DFT results

crystal & symmetry & case & functional & result & observed \\
\hline
Rb2Ge2Se5 & Cmcm & - & r²SCAN+rVV10 with independent particles and HSE06's gap & absorption coefficient at 589 nm 0.00 per μm & - \\
NaO₅PV & P2₁/c & - & DFT (r2SCAN) & largest local moment 0.72 μB; saturation magnetization 0.00 T; FM stabilisation energy against the most favourable competing order -2 meV per magnetic atom & - \\
ordered LiI₀.₂₅Cl₀.₇₅ & Pm3̄m & - & r²SCAN+rVV10 & theoretical density 2.80 g/cm^3; formation energy with respect to competing phases 75 meV atom⁻¹; cohesive energy (E_coh) 3.35 eV atom⁻¹ & - \\
Cl₆Cu₃Ho & R3 & - & DFT (r2SCAN) & εs 6.9 & - \\
rock salt PbSe & Fm3̄m & - & a fit to the RPA's screening (on r²SCAN's bands) & inverse screening radius 1.19 Å⁻¹ & - \\
NaS₂Sb & Cc & - & DFT (r2SCAN) & minimum eigenvalue of the hole effective-mass tensor 0.49 mₑ; largest principal effective mass of holes 1.49 mₑ; hole DOS mass 1.58 mₑ; VB1–VB2 splitting at the VBM 0.48 eV; smallest energy separation to the next band among states near the valence band maximum 0.35 eV; magnitude of the exchange splitting of the valence band edge 0.00 eV & - \\
CCaN₂ & R3̄m & +4.5% axial strain in the [0001] direction & DFT (PBEsol) & a-axis length 3.593 Å; c lattice constant 15.44 Å; theoretical density 2.311 g/cm^3; mean NN distance 1.546 Å; d_min(Ca–first shell) 2.467 Å; longest Ca–neighbour distance in the first coordination sphere 2.467 Å & unstrained CCaN2 (R-3m): a = 3.701, c = 14.714 Å (diffraction); unstrained CCaN2 (hexagonal, R-3m): density = 2.29 g/cm³ (298 K) \\
NiCr2O4 & Imma & - & r²SCAN+U & theoretical density 5.21 g/cm^3; formation energy with respect to competing phases 22 meV atom⁻¹ & NiCr2O4 (spinel, Fd-3m): density = 5.27 g/cm³ \\
Cl₅CrTl₃ & I4/mcm & - & r²SCAN+U+rVV10 & magnetic moment per atom 0.00 Bohr magnetons per atom & - \\
tetragonal perovskite O₃PbTi & - & - & hybrid DFT (HSE06) & magnetic moment per atom 0.00 Bohr magnetons per atom & - \\
Mg3SbAs & C2/m & - & DFT-LDA & E_form -0.50 eV atom⁻¹ & - \\
B₂CdO₆Ti & R3̄ & - & hybrid DFT (HSE06) & calculated minimum direct band gap 4.60 eV & - \\